Computed values

[HSE06] C1 O4 Sr2 in Amm2: theoretical minimum direct energy gap = 3.81 eV
[r2SCAN] F4 K3 Tl1 in Fmm2: theoretical minimum direct energy gap = 4.71 eV
[HSE06] BST 50/50 (BaSrTi₂O₆) in R3m: theoretical minimum direct energy gap = 3.72 eV; vs measured: BaSrTi2O6 (alloy, Pm-3m): smallest direct gap 3.96 eV (film, optical transmittance)
[HSE06] Al1 Cd1 Cs1 Se3 in P222₁: theoretical minimum direct energy gap = 2.57 eV
[r²SCAN+U] Fe1 I3 Tl1 in Pnma: theoretical minimum direct energy gap = 2.42 eV
[HSE06] SrCuSbOS2 in P21/m: theoretical minimum direct energy gap = 2.41 eV
[HSE06] Cd1 Na1 O2 Rb1 in Pnma: theoretical minimum direct energy gap = 2.65 eV, density ρ = 4.88 g/cm^3
[HSE06] C2 Mg3 N4 O1 in P3̄m1: theoretical minimum direct energy gap = 5.52 eV
[HSE06] O4 Si1 in I4₁/amd: theoretical minimum direct energy gap = 4.69 eV
[HSE06] Br2 Cs1 H1 in Immm: theoretical minimum direct energy gap = 5.66 eV
[HSE06] Ag1 Cd1 I6 Sc1 in P1: theoretical minimum direct energy gap = 2.96 eV
[r2SCAN] KCuF5 in P21: theoretical minimum direct energy gap = 0.94 eV
[r²SCAN+U] Fe4O5 in C2/m: theoretical minimum direct energy gap = 1.57 eV
[HSE06] lithium metaborate (LiBO₂) in Cmc2₁: theoretical minimum direct energy gap = 9.06 eV, density ρ = 3.00 g/cm^3, energy above the convex hull of competing phases = 72 meV/atom; vs measured: LiBO2 (P21/c): optical gap 7.56 eV (vacuum-UV transmission cutoff); LiBO2 (phase not stated): density 2.18 g/cm³ (298 K, monoclinic)
[HSE06] Cu1 I3 Na1 Rb1 in Cmcm: theoretical minimum direct energy gap = 3.83 eV
[r²SCAN+rVV10] La1 Na1 O6 Tc2 in Pmn2₁: theoretical minimum direct energy gap = 1.38 eV